[r2SCAN+rVV10] TiSe5 (No. 63), temperature: 600 K: median phonon group velocity (heat-carrying modes, minimum-κ direction) = 1.8 km s⁻¹, median lifetime of heat-carrying phonons along the direction of lowest thermal conductivity = 15 ps
[r2SCAN+rVV10 shifted to the HSE06 gap] Gd6CoCl10 (No. 2): calculated absorption edge offset above E_g = 0.31 eV, absorption threshold for vertical transitions at α = 10 μm⁻¹ = 1.35 eV, α_dir(589 nm) = 13 per μm, ideal PCE at 0.5 μm absorber thickness (direct transitions only) = 23.8 %
[r2SCAN + spin-orbit coupling] ZnInGaSe2S2 (No. 1), electron transport: maximum power factor divided by relaxation time at 900 K with a Seebeck coefficient magnitude of at least 100 μV/K = 8.9 ×10¹⁰ W/(m K² s)
[r2SCAN+U] Ba3Ti2O6 (No. 139): net magnetization = 0.092 T, degree of spin polarisation at the Fermi energy = 38 %
[GGA-PBEsol] Ru3RhAl4 (No. 69): cell volume per atom = 13.1 A^3/atom
[r2SCAN+rVV10 with HSE06 band edges] cubic RbBr(110)/cubic K2Se(111) interface: valence band offset ΔE_v (positive if lower in the substrate) = -2.25 eV, conduction band offset ΔE_c (positive if lower in the substrate) = 0.150 eV
[r2SCAN+rVV10] P-4m2 InGaAs2(100) [zincblende (110)] on P4mm BaTiO3(100): work of separation per unit area = 0.70 J/m^2, shortest interfacial contact distance = 2.25 Å, interface dipole (ID) = 0.04 eV
[r2SCAN+D3] YAu2 (I4/mmm): E_form = -0.92 eV atom⁻¹; vs experiment: formation enthalpy = -253.8 kJ/mol (high-temperature direct synthesis calorimetry)
[r²SCAN] CrB-type ScSi: main component V_zz of the EFG tensor at Sc = 0.62 ×10²¹ V/m², Sc quadrupolar asymmetry parameter η_Q = 0.50, size of the Sc NMR quadrupolar coupling C_Q = 3.28 MHz, highest-frequency Sc NQR line = 0.685 MHz, main component V_zz of the EFG tensor at Si = -2.20 ×10²¹ V/m², Si quadrupolar asymmetry parameter η_Q = 0.60
[r²SCAN] Ca3Au2Bi2 (No. 65), (021)-oriented surface: E_surf = 0.61 J/m^2
[r2SCAN+rVV10] film of hexagonal Tc(0001) on cubic CoSi2(111): work of separation per unit area = 4.17 J/m^2, shortest interfacial contact distance = 2.33 Å, work function difference (film minus the substrate) = -0.492 eV
[r²SCAN] NiPd2Cu3 (P4/mmm): net magnetic moment μ = 0.00 μ_B/atom
[r2SCAN+rVV10] Li5Te4I (I4/mmm): E_form = -0.71 eV atom⁻¹
[r²SCAN] Ag12ZnAl6 (No. 148): per-atom electron population of the occupied Ag(4d) states = 9.8, silver 4d band centre (filled states only, Fermi level at zero) = -5.58 eV, per-atom electron population of the occupied Zn(3d) states = 10, zinc 3d band centre (filled states only, Fermi level at zero) = -7.86 eV, per-atom electron population of the occupied Al(3p) states = 2.6, aluminum 3p band centre (filled states only, Fermi level at zero) = -3.90 eV
[r2SCAN+rVV10] film of cubic CoSi(111) on hexagonal ZnO(10-10): shortest interfacial contact distance = 1.66 Å, interface dipole (ID) = 0.31 eV
[r²SCAN] Ir2Ga9 (No. 14): single-crystal elastic constant C11 = 215 GPa, single-crystal elastic constant C12 = 74.5 GPa, single-crystal elastic constant C13 = 36.9 GPa, single-crystal elastic constant C22 = 203 GPa, single-crystal elastic constant C23 = 86.6 GPa, single-crystal elastic constant C33 = 189 GPa